Computed values

When Zr4VFe5 (space group P4/mmm) is calculated with r2SCAN, the intensity reflection coefficient at 450 nm is 50 %, the intensity reflection coefficient at 550 nm is 54 %, the intensity reflection coefficient at 633 nm is 55 % and the intensity reflection coefficient at 650 nm is 55 %.
We ran r2SCAN+rVV10 on C5H4O2N2 (space group P21/m) and found that its mean net atomic charge of C from Bader analysis is 0.81 e, its mean net atomic charge of H from Bader analysis is 0.26 e, its mean net atomic charge of O from Bader analysis is -1.23 e and its mean net atomic charge of N from Bader analysis is -1.30 e.
We ran r2SCAN on Rb5PaO5 (space group C2/c, no. 15) and found that its valence-band separation Ev1 − Ev2 is 0.00 eV.
When YSc2MgRh4 (space group R-3m) is calculated with r2SCAN, the yttrium electric field gradient (Vzz) is 1.16 ×10²¹ V/m², the (Vxx − Vyy)/Vzz at the Y site is 0.00, the scandium electric field gradient (Vzz) is 0.54 ×10²¹ V/m², the (Vxx − Vyy)/Vzz at the Sc site is 0.00, the absolute value of eQV_zz/h at the scandium nucleus is 2.89 MHz and the highest nuclear quadrupole resonance frequency of scandium is 0.620 MHz.
We ran r2SCAN+U on iron(III) hydrogen pyrophosphate (FeHP2O7) (space group P21/c, no. 14) and found that its hole effective mass at 3° from the a axis is 4.3 m0, its hole effective mass mh* at 3° from the (001) normal is 5.7 m0 and its hole effective mass along the b axis is 7.4 m0.
When TlErSe2 (space group R-3m) (at 600 K) is calculated with r2SCAN+rVV10, the κL along a in a single 100 nm grain is 0.72 W m⁻¹ K⁻¹, the intragranular κ_lat along the b axis (grain size 100 nm) is 0.72 W m⁻¹ K⁻¹ and the phonon thermal conductivity in the c direction inside one 100 nm grain is 0.48 W m⁻¹ K⁻¹.
We ran HSE06 on the C24H32CuN4O6(111) surface (space group P-1, no. 2) (outermost layer H, subsurface a half-occupied layer of H, C (out of CH), C (out of CH), H, a half-occupied layer of C, C, H, H (out of CH), H (out of CH), C, CO, a half-occupied layer of H and C2H3ON, from the bulk band edges) and found that its E_vac − E_VBM is 6.35 eV.
We ran HSE06 on Rb3AgHg2F9 (space group P-3m1) and found that its calculated energy gap is 0.00 eV.
When C30H32N6NiO4P2S4 (space group P-1) is calculated with r2SCAN+rVV10, the mean net atomic charge of S from Bader analysis is -0.95 e.
We ran r2SCAN+rVV10 on CsGaS2-mC16 (space group C2/c) and found that its elastic constant C11 is 25.9 GPa, its elastic constant C12 is 12.3 GPa, its elastic constant C13 is 15.1 GPa, its elastic constant C22 is 28.6 GPa, its elastic constant C23 is 8.2 GPa and its elastic constant C33 is 61.0 GPa.
We ran PBEsol on YScO4 (space group Cm) (at 3 GPa) and found that its lowest zone-centre optic mode frequency (negative when imaginary) is 166.3 1/cm.
When BeNiGe2O6 (space group C2/c, no. 15) is calculated with r2SCAN+U, the absolute value of eQV_zz/h at the nickel nucleus is 17.8 MHz, the highest nuclear quadrupole resonance frequency of nickel is 8.94 MHz, the germanium electric field gradient (Vzz) is -6.05 ×10²¹ V/m², the (Vxx − Vyy)/Vzz at the Ge site is 0.46, the absolute value of eQV_zz/h at the germanium nucleus is 28.7 MHz and the highest nuclear quadrupole resonance frequency of germanium is 4.70 MHz.
When wurtzite zinc(II) oxide (space group P63mc, no. 186) (-3% biaxial strain parallel to (10-10)) is calculated with HSE06 (remark: without LO-TO splitting), the top zone-centre optical mode is 559 1/cm. When unstrained ZnO (P63mc) is measured, the highest zone-centre phonon is 551.7 cm⁻¹ (single crystal, 10 K, inelastic neutron scattering).
When Li2CaBr4 (space group C2/m, no. 12) is calculated with r2SCAN+rVV10, the root mean square displacement (RMSD) of Li along the crystallographic a axis at 298 K is 0.204 Å, the root-mean-square displacement of lithium atoms along b at 298 K is 0.182 Å, the r.m.s. amplitude of thermal vibration of Li along the c-axis at T = 298 K is 0.188 Å, the root mean square displacement (RMSD) of Ca along the crystallographic a axis at 298 K is 0.161 Å, the root-mean-square displacement of calcium atoms along b at 298 K is 0.128 Å and the r.m.s. amplitude of thermal vibration of Ca along the c-axis at T = 298 K is 0.164 Å.
We ran r2SCAN on K5AuAs2 (space group R-3m, no. 166) and found that its electron effective mass m* is 0.25 m0.
When NbTe3O9 (space group Cc) is calculated with r2SCAN shifted to the HSE06 gap, the calculated E_onset − Eg is 0.01 eV, the photon energy hν at the 10 per micron onset of direct absorption is 1.72 eV, the direct contribution to the absorption coefficient at 589 nm is 0.00 per μm and the ideal solar cell efficiency for a 0.5 μm thick absorber with direct absorption only is 22.9 %.
When lorándite TlAsS2(001) with a face-centered cubic Au(110) overlayer, fit 2 is calculated with r2SCAN+rVV10 with HSE06 band edges (remark: this method failed a lab check: a barrier's change between two metals on one substrate), the n-type Schottky barrier is 0.920 eV and the p-type Schottky barrier is 1.24 eV.
We ran r2SCAN+rVV10 on Er6MnBi2 (space group P-62m) and found that its modulus of elasticity in shear is 36.0 GPa, its modulus of elasticity is 90.3 GPa, its Poisson ratio (ν) is 0.25, its ρ is 9.99 g/cc, its bulk modulus B is 60.2 GPa and its universal anisotropy index (5G_V/GR + KV/KR − 6) is 0.39.
When orthorhombic perovskite NdRhO3 (at T = 600 K) is calculated with r2SCAN, the frequency at 50% cumulative lattice thermal conductivity is 72 1/cm and the frequency at 90% cumulative lattice thermal conductivity is 220 1/cm.
We ran r2SCAN on the Al(Ga)–Va(O) pair in IGZO (InGaZnO4) (space group P2/m, no. 10) (compositionally ordered alloy) and found that its pairing energy for Al(Ga)^× + Va(O)^•• ⇌ (Al(Ga)–Va(O))^•• (> 0 is attractive) is 0.08 eV and its pairing energy for Al(Ga)^× + Va(O)^× ⇌ (Al(Ga)–Va(O))^× (> 0 is attractive) is 0.08 eV.
When NaAg2AsO4 (space group I-42m) is calculated with r2SCAN, the O 2p orbital occupancy per atom is 5.1 and the O 2p-band center vs. VBM (occupied states) is -3.21 eV.
When Rb2MgSiTe4 (space group I-42m, no. 121) is calculated with MACE-MPA-0 (machine-learned potential), the ΔEf is -0.72 eV atom⁻¹.
We ran r2SCAN on the (111) face of copper germanide (Cu3Ge) (space group Pm-3m, no. 221) and found that its surface energy is 1.02 J/m².
We ran r2SCAN on PbYCuO3 (space group Cmcm) and found that its cell volume per atom is 16.2 Å³ per atom.